CsAgHgSe2 in Cmme by r²SCAN+rVV10 => bulk modulus 29 GPa
AlBNP in R3m, +3% shear strain between [1-100] and [0001] by PBE+D3(BJ) => bulk modulus 172 GPa
TlBiTe2 in C2/m by GGA-PBEsol => bulk modulus 35 GPa
AlAs, P = 4 GPa by GGA-PBEsol => bulk modulus 89 GPa [experiment: AlAs (zincblende, F-43m) at ambient pressure: bulk modulus = 77 GPa]
VNi3 in I4/mmm by r²SCAN => bulk modulus 235 GPa
NbNi2 in Fd-3m by r²SCAN => bulk modulus 224 GPa
CsAu in Pm-3m by LDA => bulk modulus 21 GPa
Na2CuNbS4 in P-42m by r²SCAN => bulk modulus 14 GPa
Zr2Re3Os in P6_3/mmc by GGA-PBE => bulk modulus 255 GPa
MoP in I4_1md by PET-OMAD-S (machine-learned potential) => bulk modulus 220 GPa [experiment: MoP (WC-type hexagonal, P-6m2): bulk modulus = 213 GPa (powder, 300 K, high-pressure synchrotron XRD)]
Re2Ni2Ir in Cmcm by r²SCAN => bulk modulus 332 GPa
Ru2RhPt in I4/mmm by GGA-PBEsol => bulk modulus 321 GPa
VZrCSi in P4/mmm by MACE-MPA-0 (machine-learned potential) => bulk modulus 124 GPa
rock-salt TaC, P = 7.5 GPa by LDA => bulk modulus 391 GPa [experiment: TaC (rock salt, Fm-3m) at ambient pressure: bulk modulus = 283 GPa (single crystal, from measured single-crystal elastic constants)]
LiBSnO4 in I-4 by PET-OMat-S (machine-learned potential) => bulk modulus 77 GPa
Ni4BeB4 in Immm by r²SCAN => bulk modulus 239 GPa
HfZrTiN3 in I4mm by SevenNet-0 (machine-learned potential) => bulk modulus 286 GPa
LiIr2Sn in Fm-3m by r²SCAN => bulk modulus 196 GPa
Ti2VB6 in R-3m by GGA-PBEsol => bulk modulus 276 GPa
VCoSi in F-43m by PET-OMAD-S (machine-learned potential) => bulk modulus 196 GPa
Au by GGA-PBEsol => bulk modulus 175 GPa [experiment: bulk modulus = 166 GPa (298 K)]
Al2InN3 in P-3m1 by GGA-PBEsol => bulk modulus 229 GPa
CaH2 in Fm-3m by GGA-PBEsol => bulk modulus 46 GPa
MoW2 in I4/mmm, in the unit cell of NbW2 by PET-OMAD-S (machine-learned potential) => bulk modulus 242 GPa
TiNbMo2 in Fm-3m by MACE-MPA-0 (machine-learned potential) => bulk modulus 182 GPa
hexagonal MgB2 by PET-OMAD-S (machine-learned potential) => bulk modulus 153 GPa [experiment: bulk modulus = 143.9 GPa (ceramic, resonant ultrasound spectroscopy)]
InGaP2 in P3m1 by GGA-PBEsol => bulk modulus 73 GPa
Ga2AlP3 in I-4m2 by PET-OMAD-S (machine-learned potential) => bulk modulus 80 GPa
rock-salt BaO in Fm-3m by GGA-PBEsol => bulk modulus 78 GPa [experiment: bulk modulus = 66.2 GPa (halite, 298 K, isothermal, K' fixed at 5.7)]
rock-salt CdTe in Fm-3m by LDA => bulk modulus 61 GPa [experiment: bulk modulus = 68.7 GPa (6-coordinate, high-pressure phase)]
CePtBi in P6_3mc by r²SCAN => bulk modulus 80 GPa
scheelite-type SrMoO4 in I4_1/a by GGA-PBEsol => bulk modulus 72 GPa [experiment: bulk modulus = 69.86 GPa (298 K, adiabatic, Hill average from single-crystal elastic constants, ultrasonic pulse)]